First-principles data

r2SCAN+rVV10 gives F-43m SiGe(110) on Fd-3m Si(110), fit 2 a separation work of 2.71 J/m^2, a minimum atom–atom separation across the interface of 2.36 Å and an interfacial dipole step Δ$_{dip}$ of -0.04 eV.
r2SCAN+rVV10 predicts that the (01-12) surface of SrAu8Bi3 in R3m has a γ$_{surf}$ of 0.99 J/m^2.
r²SCAN predicts that NdVGe$_{3}$ in P6$_{3}$/mmc, no. 194 has a shear modulus μ of 64.9 GPa, a Young's modulus (Y) of 158 GPa, a Poisson coefficient of 0.22, a density ρ of 7.14 g cm⁻³, a bulk modulus (K) of 92.7 GPa and an elastic anisotropy index Aᵁ of 0.06.
N12 predicts that Mg$_{2}$HgZnTe$_{4}$ in Pmm2, no. 25 has an orientationally averaged effective hole mass (harmonic average) of 0.264 m0, a G$_{VRH}$ of 15.20 GPa, a Hill Young's modulus E$_{H}$ of 40.29 GPa, a polycrystalline Poisson's ratio ν (Hill average) of 0.325 and an aggregate compressional wave velocity V$_{P}$ of 3.326 km s⁻¹.
Measurements on Nb6.5Ni6.5 (alloy, R-3m) find a formation enthalpy of -293.8 kJ/mol (calorimetry). r²SCAN gives NbNi in P4/mmm, no. 123 an E$_{f}$ of -0.13 eV atom⁻¹.
r²SCAN gives Ag$_{2}$AsPSe$_{4}$ in P1, no. 1 a powder d$_{eff}$ of 50.5 pm/V, a maximum second-order NLO coefficient d for co-polarized fundamental and SH waves of 81.0 pm/V and a Miller coefficient of 0.140 pm/V.
r²SCAN gives TiRhSi in P$\bar{6}$2m, no. 189 a ⟨ε$_{2}$^inter⟩ (800–2500 nm) of 33.
r2SCAN+U gives CuFeAsO$_{6}$ in C2/c, no. 15 (600 K) a grain-interior phonon thermal conductivity parallel to a at 100 nm grain size of 5.3 W/m-K, a lattice thermal conductivity along the b axis within a single 100 nm grain of 5.1 W/m-K and a grain-interior phonon thermal conductivity parallel to c at 100 nm grain size of 2.8 W/m-K.
r²SCAN gives Y$_{2}$RuGe$_{2}$ in C2/m, no. 12 a ⟨q$_{Bader}$⟩(Y) of 1.61 e, a ⟨q$_{Bader}$⟩(Ru) of -1.08 e and a ⟨q$_{Bader}$⟩(Ge) of -1.07 e.
r²SCAN gives a sheet of ZrReS$_{4}$ (using the MoReS$_{4}$ cell parameters) a vacuum work function of 5.92 eV.
HSE06 with spin–orbit coupling predicts that holes in SrZrWO$_{6}$ in P$\bar{3}$1c, no. 163 has a maximum PF/τ at 300 K of 14 ×10¹⁰ W/(m K² s), a maximum PF/τ at 600 K of 18 ×10¹⁰ W/(m K² s) and a maximum PF/τ at 900 K of 18 ×10¹⁰ W/(m K² s).
r2SCAN+U gives a neutral O monovacancy in MnSeO$_{4}$ in Pnma, no. 62 (Wyckoff position 8d at (0.13, 0.05, 0.34), in the O-rich limit) a ΔE$_{f}$ of 1.17 eV.
Measurements on GeP (C2/m) find a band gap of 0.9 eV. an optimally tuned hybrid with spin-orbit coupling predicts that monoclinic GeP (r2SCAN+rVV10 optimized structure) has a calculated min. direct gap of 1.25 eV.
r2SCAN+rVV10 gives C$_{19}$H$_{15}$F$_{3}$N$_{2}$ in P$\bar{1}$, no. 2 a CBM effective mass of 7.60 m0.
HSE06 gives S interstitial migration in ordered zinc blende SiGe (net charge 0) (remark: The program warned of excitonic_instability at the lowest form or on the highest hop, so an electronic state may not be the lowest; At the highest saddle the closed shell isn't the lowest electronic state) a 3D migration energy barrier E$_{m}$ of 1.82 eV.
HSE06 predicts that Ca2HFBr2 in P-4m2, no. 115 has a calculated smallest direct gap of 5.604 eV.
r2SCAN+rVV10 predicts that RbHgScTe3 in Cmcm has an electron occupation of the 4p subshell per rubidium atom of 6.0, a centroid of the occupied Rb 4p PDOS (E$_{VBM}$ = 0) of -11.70 eV, an electron occupation of the 5d subshell per mercury atom of 9.9, a centroid of the occupied Hg 5d PDOS (E$_{VBM}$ = 0) of -7.43 eV, an electron occupation of the 3d subshell per scandium atom of 1.6 and a centroid of the occupied Sc 3d PDOS (E$_{VBM}$ = 0) of -2.33 eV.
non-SCC DFTB+LJ (tight binding) predicts that C10H12N2 in P21/c (at 0.5 GPa) has a calculated smallest direct gap of 5.686 eV.
r²SCAN gives V$_{6}$MnSi in Pm$\bar{3}$, no. 200 a T$_{C}$ of 303 K, a mean-field critical temperature of 413 K, a θ$_{CW}$ of -440 K and an energy span of the magnon dispersion of 285 meV.
r2SCAN with HSE06 band edges gives F at the O position in NdBi$_{2}$O$_{4}$I in P4/mmm, no. 123 (growth conditions most conducive to defect formation) (remark: further charges may be stable) a defect formation energy of the +1 charge state for E$_{F}$ at the valence band edge of -1.41 eV and a defect formation energy of the 0 charge state for E$_{F}$ at the valence band edge of 0.63 eV.
r²SCAN gives the 193Ir Mössbauer spectrum of Sc$_{2}$ZrIr$_{3}$ in Cmmm, no. 65 an average isomer shift relative to Ir metal of 1.27 mm/s.
r²SCAN gives Y2CrPt3Si4 in P-4m2 a magnitude of the Cr spin magnetic moment with spin-orbit coupling of 2.73 Bohr magnetons.
r2SCAN and r2SCAN+rVV10 gives Ba4OS3 in Pmm2 (remark: has imaginary modes) a high-frequency relative permittivity of 4.32, a n of 2.08, a linear birefringence of 0.007, a R (below E$_{g}$) of 0.123, an electronic dipole polarizability of 30.3 Å³ per formula unit and a highest longitudinal-optic (LO) polar mode frequency of 327 cm⁻¹.
r2SCAN+rVV10 gives HfTe$_{3}$ (001) [P2$_{1}$/m]/TiSi$_{2}$ (001) [Fddd], coincidence cell 3 a separation work of 1.09 J/m^2, a closest atomic contact across the interface of 2.83 Å and a work function difference (HfTe$_{3}$ minus TiSi$_{2}$) of 1.35 eV.
HSE06 gives BSi$_{2}$As in I$\bar{4}$2d, no. 122 (+1.5% biaxial (001) strain at constant perpendicular cell length) a calculated smallest direct gap of 0.650 eV, a total energy per atom referenced to zero strain of 6.209 meV/atom and a ⟨σ$_{∥}$⟩ (tension positive) of 3.982 GPa.
Experimentally, Mn2P (phase not stated) has a density of 6.32 g/cm³ (hexagonal). r²SCAN gives Mn2P in P4/nmm (remark: not the ground state) a density ρ of 6.315 g cm⁻³, a mean nearest-neighbor separation of 2.337 Å, a unit-cell edge length a of 3.484 Å, a unit-cell edge length c of 6.101 Å and an average of the 9 shortest interatomic distances from the P site of 2.430 Å.
PBEsol on HSE06 bands with spin–orbit coupling predicts that holes in GaAlSb$_{2}$ in P$\bar{4}$m2, no. 115 has a drift mobility μ$_{d}$ at T = 300 K of 670 cm²/Vs, a weighted mobility μ$_{w}$ at 300 K of 210 cm²/Vs, a diffusivity at 300 K of 17 cm²/s, a transport relaxation time τ at 300 K of 130 fs, an acoustic phonon contribution to resistivity (to the nearest 5%) of 25 and a conductivity effective mass at 300 K of 0.35 m0.
Measurements on CeS (Fm-3m) find a bulk modulus of 82 GPa (powder, isothermal, static compression). RPBE predicts that NaCl-type CeS has a bulk modulus B$_{0}$ of 67 GPa.
r²SCAN predicts that Ca2AlSn2 in C2/m has a bare plasma frequency ω$_{pl}$ of 2.21 eV, a square root of the mean-square Fermi velocity of 4.10 ×10⁵ m/s, a resistivity–mean free path product (ρλ) of 43.9 ×10⁻¹⁶ Ω m², a minimum plasma frequency of 1.93 eV, a largest principal plasma frequency of 2.51 eV and a resistivity–mean free path product along the best axis of 35.9 ×10⁻¹⁶ Ω m².
r²SCAN predicts that SrMg2Si2 in I4/mmm has a d$_{NN}$(Si–Si) of 2.44 Å, a d$_{NN}$(Mg–Si) of 2.74 Å and a d$_{NN}$(Sr–Si) of 3.41 Å.
r²SCAN predicts that the (101) surface of CaPd$_{2}$F$_{11}$ in I4/mcm, no. 140 (terminated by F over F and F and, on the other side, terminated by F over F) (remark: The work function lies outside the usual range, so it may be wrong) has a mean surface excess energy per unit area of 0.21 J/m^2 and an azimuthally averaged mean surface stress (tensile > 0) of 0.3 N/m.
r2SCAN+rVV10 gives YZrSn in P4/nmm a shear modulus μ of 39 GPa and a Young's modulus (Y) of 100 GPa.